Task: estimate the r2SCAN result for Ba2CoSeO6 in Fm-3m.
Answer: D(E) averaged from about 0.2 eV below to about 0.2 eV above EF 0.587 states/eV per atom, spin polarization near the Fermi level -98.71 % and largest local magnetic moment (spin contribution) 2.582 μ_B

When Mn3C (Pnma) is measured, the formation enthalpy is -3.6 kcal/mol (298 K).
Q: What does r2SCAN give for trimanganese carbide in Pnma?
A: The formation energy from the elements is 0.02 eV/atom.

Task: estimate the HSE06+SOC result for hole-type charge carriers in Cu3TaTe3Se in R3m.
Answer: maximum power factor per unit relaxation time (PF/τ) for Seebeck magnitudes ≥ 100 μV/K at 300 K 2.5 ×10¹⁰ W/(m K² s) and maximum power factor per unit relaxation time (PF/τ) for Seebeck magnitudes ≥ 100 μV/K at 600 K 10 ×10¹⁰ W/(m K² s)

In experiments on CdSb (Pbca), the volume is 28.46 Å³/atom (diffraction).
Task: estimate the PBE result for CdSb in Pbca.
Answer: volume per atom 30.3 Å³/atom

Q: What does r2SCAN give for V7Au in I4/mmm?
A: The bulk modulus K is 176 GPa.

Task: estimate the r²SCAN+rVV10 with HSE06 band edges result for a cementite-type Cr3C(010) contact to trigonal La2O3(0001) (remark: this method failed a lab check: a barrier's change between two metals on one substrate).
Answer: ΦBn 1.35 eV and ΦBp 3.92 eV

Task: estimate the HSE06 result for the Al self-interstitial in a-AlN (remark: this method failed its lab check in oxides; a learned potential made the glass).
Answer: standard deviation over sites of the +3/+2 transition level above the valence band edge 0.67 eV and standard deviation over sites of the +2/+1 transition level above the valence band edge 0.77 eV

Q: What does r²SCAN with HSE06 band edges give for an O vacancy in ordered AgIn0.5Ga0.5O2 in P-3m1 (2d (1/3, 2/3, z) with z = 0.42) (remark: further charges may be stable)?
A: The number of unpaired electrons in the +1 charge state is 1 and the number of unpaired electrons in the 0 charge state is 0.00.

Task: estimate the r2SCAN result for Ti3V2P3 in P6_3/mcm.
Answer: Ti-3d N(EF) per eV per Ti atom 1.18, V-3d N(EF) per eV per V atom 0.66 and P-3p N(EF) per eV per P atom 0.095

Q: What does r2SCAN give for SrPdAsO6 in P312 (remark: without LO-TO splitting)?
A: The top zone-centre optical mode is 687 cm⁻¹.

Q: What does r2SCAN give for Sc2Bi in I4/mmm?
A: The formation energy from the elements is -0.63 eV/atom.

In the lab, unstrained SiC (2H, P63mc) shows a band gap of 3.2 eV.
Q: What does WC give for 2H-SiC in P63mc (+1.5% shear strain between [1-100] and [11-20])?
A: The computed electronic band gap is 2.09 eV.

Task: estimate the BEEF-vdW result for ScRh3B2 in P6/mmm.
Answer: D(E) averaged from about 0.4 eV below to about 0.4 eV above EF 0.453 states/eV per atom

Task: estimate the r2SCAN result for ordered In0.5Ga1.5Al2NP3 in Cm (applied [100]–[010] shear of +3.6%).
Answer: average nearest-neighbor distance ⟨dNN⟩ 2.233 Å, minimum first-shell distance around Al 2.311 Å and first-shell Al bond distance (max.) 2.372 Å

Q: What does r²SCAN+rVV10 give for TlAgCu2Br4 in I222?
A: The thallium 6s occupation number per atom is 2.0, the thallium 6s band centre (filled states only, valence band top at zero) is -4.59 eV, the thallium 6p occupation number per atom is 0.9, the silver 4d occupation number per atom is 9.9, the silver 4d band centre (filled states only, valence band top at zero) is -3.09 eV and the copper 3d occupation number per atom is 9.8.

Task: estimate the r2SCAN result for Al4TiO8 in C2/m (for T = 600 K).
Answer: median free path of the heat carriers 9.9 nm, median group velocity vg of the heat carriers 4.9 km s⁻¹ and median phonon scattering time for heat-carrying modes 2.3 ps

Task: estimate the r2SCAN result for PdAl2 in I4/mmm.
Answer: D(EF) 0.21 per eV per atom

Q: What does HSE06 give for BaSr2Cd in I4/mmm (on the lattice of BaSr2Zn)?
A: The lowest optical phonon frequency at Γ (imaginary shown as negative) is 42.57 cm⁻¹.

Task: estimate the r2SCAN result for NaBeAs(0001) surface in P6_3/mmc (a half layer of Na termination above BeAs).
Answer: unoccupied surface-state depth (Ec − Ess) 0.71 eV and directionally averaged tensile surface stress -0.4 N/m

Q: What does r2SCAN give for RhO2 in P42/mnm?
A: The elastic compliance sum S11 + S12 at 0 K is 2.44 1/TPa, the elastic compliance S13 at 0 K is -0.78 1/TPa and the elastic compliance S33 at 0 K is 2.37 1/TPa.

As measured, HfO2 (phase not stated) has a surface electron affinity of 2.5 eV.
Task: estimate the HSE06 result for orthorhombic-I hafnium dioxide(001) surface (O termination above O and Hf, from the bulk band edges).
Answer: conduction band minimum below the vacuum level 3.16 eV

Q: What does r2SCAN give for CrB-type PrNi(110) surface (Pr termination above Ni)?
A: The directionally averaged tensile surface stress is 1.6 N/m.

Experiment gives LiInSe2 (Pna21) a density of 4.47 g/cm³ (orthorhombic).
Q: What does r²SCAN+rVV10 give for LISe in Pna2_1?
A: The rigidity modulus is 14.4 GPa, the Young modulus is 38.0 GPa, the Poisson's ratio (μ) is 0.32, the volumetric mass density is 4.48 g/cm3, the inverse volume compressibility is 35.1 GPa and the elastic anisotropy index Aᵁ is 0.20.

Task: estimate the HSE06 result for a Bi vacancy in Bi2Se2S in Pnma (Wyckoff 4c, x = 0.01, y = 0.25, z = 0.17).
Answer: transition level ε(+1/+3) measured from the VBM 0.51 eV and transition level ε(+1/+3) measured down from the CBM 1.03 eV

Task: estimate the r²SCAN with HSE06 band edges result for Ni at the Zn position in ZnGa2GeN4 in I-42m (chemical potentials set by the host's decomposition products) (remark: further charges may be stable).
Answer: charge-state +2 formation energy (EF at the VB maximum) 2.48 eV, charge-state +1 formation energy (EF at the VB maximum) 1.56 eV, charge-state 0 formation energy (EF at the VB maximum) 2.66 eV and charge-state -1 formation energy (EF at the VB maximum) 5.82 eV

Task: estimate the r²SCAN+rVV10 result for Fe at the Sb position in Sb2Se2Te in R-3m (substituted fraction x = 1/14).
Answer: net magnetic moment of the simulation cell (spin only) 5 μ_B and largest local magnetic moment (spin contribution) 3.662 μ_B

Task: estimate the HSE06 result for RbK2Bi3S6 in P-3m1.
Answer: computed lowest direct bandgap 2.45 eV

Q: What does r2SCAN give for ZrTi7Ni5 in Imm2?
A: The spin polarization at the Fermi level is -5 %.

Q: What does r²SCAN+rVV10 give for Cd2ZnSe3 in Cc?
A: The hole effective mass in the heaviest direction is 0.82 m_e, the energy separation to the next band at the valence band maximum is 0.01 eV, the smallest separation ΔE_min to the next band for near-edge hole states is 0.00 eV and the energy separation between the VBM and the opposite-spin valence band edge is 0.00 eV.

Task: estimate the HSE06+SOC result for holes in Sr2ZnAs2 in Cmc21.
Answer: thermoelectric power at 600 K and a carrier density of 1e+18 cm⁻³ 524 μV/K, thermoelectric power at 600 K and a carrier density of 1e+19 cm⁻³ 330 μV/K, thermoelectric power at 600 K and a carrier density of 1e+20 cm⁻³ 167 μV/K and thermoelectric power at 600 K and a carrier density of 1e+21 cm⁻³ 64 μV/K

Task: estimate the r²SCAN+rVV10 result for a statistically disordered mixed crystal of Pb0.867Ag0.133Te in Fm-3m.
Answer: volume per atom 32.8 Å³/atom

Task: estimate the r²SCAN+rVV10 result for Y4SbSe2 in Cmcm.
Answer: elastic constant C44 15.7 GPa, elastic constant C55 37.7 GPa and elastic constant C66 61.7 GPa